Calculations on YLu2ScO6 (yttrium lutetium scandium oxide) [P1] with PBEsol yield an incompressibility of 161 GPa. Calculations on Be1 Cu2 Ge1 S4 [I-42m] with r2SCAN yield an incompressibility of 89 GPa. With r2SCAN, we obtain for Ba5Mg4Au4 [I4/m] an incompressibility of 32 GPa. With r2SCAN+D4, we obtain for Ge2 Te4 Zr5 [R-3m] an incompressibility of 55 GPa. With HSE06, we obtain for ZrVN (zirconium vanadium nitride) [P3m1] an incompressibility of 212 GPa. With r2SCAN+rVV10, we obtain for BaCaCdSb2 (barium calcium cadmium antimonide) [Cmc2_1] an incompressibility of 39 GPa. Calculations on C1 In6 N2 [C2/m] with PBEsol yield an incompressibility of 86 GPa. Calculations on Ta4Nb4Mo intermetallic [I4/mmm] with r2SCAN yield an incompressibility of 197 GPa. With r2SCAN+rVV10, we obtain for Zn2SnO4 (zinc tin oxide) [P4_122] an incompressibility of 169 GPa. As measured, Zn2SnO4 (inverse cubic spinel, Fd-3m) has a bulk modulus of 150 GPa (300 K, high-pressure synchrotron powder XRD). Calculations on MgZrZn11 [C2/m] with r2SCAN yield an incompressibility of 95 GPa. Calculations on BaS2 (barium sulfide) [C2/c] with r2SCAN+rVV10 yield an incompressibility of 40 GPa. With PBEsol, we obtain for HfTi2Ir9 intermetallic [P-3m1] an incompressibility of 322 GPa. Calculations on HfAgZn11 intermetallic [C2/m] with r2SCAN yield an incompressibility of 109 GPa. With r2SCAN, we obtain for Cs2CoF6 [Fm-3m] an incompressibility of 19 GPa. Calculations on CrPd6Te2 (chromium palladium telluride) [I-4m2] with r2SCAN yield an incompressibility of 109 GPa. With r2SCAN, we obtain for Bi1 Cu1 Ge1 Y2 [P6_3/mmc] an incompressibility of 78 GPa. Calculations on Co2PtSi2 (cobalt platinum silicide) [P4/mbm] with r2SCAN yield an incompressibility of 236 GPa. Calculations on Ge8 Si3 Sn1 [P3m1] with GFN1-xTB (tight binding) yield an incompressibility of 69 GPa. Calculations on Sc2NiGe3 (scandium nickel germanide) [Cm] with r2SCAN yield an incompressibility of 105 GPa. With r2SCAN, we obtain for HfZr2N (hafnium zirconium nitride) [R-3m] an incompressibility of 142 GPa. With PBEsol, we obtain for Br1 Ca4 H1 N2 [R-3m] an incompressibility of 58 GPa. Calculations on monoclinic BaBiO3 [C2/m] with r2SCAN yield an incompressibility of 119 GPa. In experiments on BaBiO3 (C2/m), the bulk modulus is 157 GPa (high-pressure X-ray diffraction). Calculations on Ba2InO4 (barium indium oxide) [I4/mmm] with PBEsol yield an incompressibility of 94 GPa. With PBEsol, we obtain for diamond-cubic Ge [Fd-3m] an incompressibility of 68 GPa. When Ge (Fd-3m) is measured, the bulk modulus is 77.2 GPa (diamond, 298 K). Calculations on Cr5Co intermetallic [Cmmm] with PET-OMat-S (machine-learned potential) yield an incompressibility of 194 GPa. Calculations on SrSnP2 (strontium tin phosphide) [P2_12_12_1] with r2SCAN+rVV10 yield an incompressibility of 49 GPa. Calculations on Pt2Co3Si4 (platinum cobalt silicide) [P3m1] with PET-OMat-S (machine-learned potential) yield an incompressibility of 171 GPa. With r2SCAN+rVV10, we obtain for Ba8AuAs5 (barium gold arsenide) [I-4] an incompressibility of 33 GPa. Calculations on ordered ZnTe0.5S0.5 [Cm] with r2SCAN yield an incompressibility of 61 GPa. Calculations on C1 O2 [P4_32_12] with PET-OMAD-S (machine-learned potential) yield an incompressibility of 133 GPa. Experiment gives C1 O2 (I, Pa-3) a bulk modulus of 6.1 GPa. Calculations on LaMn10Si2 (lanthanum manganese silicide) [C2] with r2SCAN yield an incompressibility of 66 GPa. With r2SCAN, we obtain for Sr8Mg2Ga intermetallic [C2/m] an incompressibility of 16 GPa.